Simulation summary

Compound & Space group & Case & Functional & Result & experiment \\
\hline
γ-TiAl & P4/mmm & at 4 GPa & DFT-r2SCAN & phonon-limited resistivity at 300 K 15.9 μΩ cm & TiAl (phase not stated) at ambient pressure: resistivity = 48.5 μΩ cm (fused sample) \\
K3As7 (potassium arsenide) & P1, No. 1 & - & DFT-r2SCAN & electronic permittivity by r2SCAN 5.27 & - \\
W3NbSe2Te6 & Pm, No. 6 & 2D sheet, 2-layer-thick film & PBE+D3(BJ) & cleavage energy 0.61 J/m² & - \\
ZrLi & Pm-3m & - & MACE-MPA-0 (machine-learned potential) & volume 18.8 Å³ per atom & - \\
EuMnSbF & P4/nmm, No. 129 & - & r²SCAN+rVV10 & largest atomic moment 6.71 μB; magnetisation 0.00 T; lead of parallel spins over the best other order -165 meV per magnetic atom & - \\
Pt-Ag compound PtAg & R-3m, No. 166 & in the unit cell of PtCu & DFT-r2SCAN & mean distance to the nearest neighbour 2.650 Å; mean distance from the Ag site to its 12 nearest neighbours 2.683 Å & - \\
rock salt LaTe & - & pressure: 3 GPa & DFT-PBE & volume 32.5 Å³ per atom & LaTe (Fm-3m) at ambient pressure: volume = 33.32 Å³/atom (diffraction) \\
CsHBr2 & Immm, No. 71 & - & evGW0 & calculated band gap 7.53 eV & - \\
La4O4S3 & Amm2, No. 38 & - & vdW-DF-cx & magnetic moment 0.00 μB per atom & - \\
Cs2PdC2 (cesium palladium carbide) & P-3m1, No. 164 & - & DFT-PBE & formation energy -0.03 eV per atom & - \\
ordered AlP0.5As0.5 & P-4m2, No. 115 & - & B3LYP & calculated smallest direct gap 2.831 eV & - \\
clinopyroxene ZnSiO3 & - & - & the Bethe-Salpeter equation (on r²SCAN's bands) & binding energy of the lowest singlet exciton by the Bethe-Salpeter equation 0.629 eV; height of the first bright exciton above the lowest singlet 357 meV; separation of the lowest singlet from the first that isn't dark 175 meV & - \\